Calculated properties

At the r2SCAN level, CuMgSe₂O₆ in C2/m, no. 12 shows a formation energy relative to the convex hull of 38 meV/atom, an E_coh of 4.02 eV atom⁻¹ and a volumetric mass density of 4.18 g/cm^3.
At the r2SCAN level, NaGaO₂ (sodium metagallate) in Pna2₁, no. 33 shows an average volume per atom of 13.1 Å³ per atom. Measurements on it find a volume of 13.12 Å³/atom (diffraction).
According to r2SCAN+U, FeTaO4 in Pbcn has an average electron effective mass of 5.50 mₑ.
At the PBE0 level, Y₄In₃BN₈ in P3m1, no. 156 (P = 2.5 GPa) shows a theoretical bandgap energy of 1.84 eV.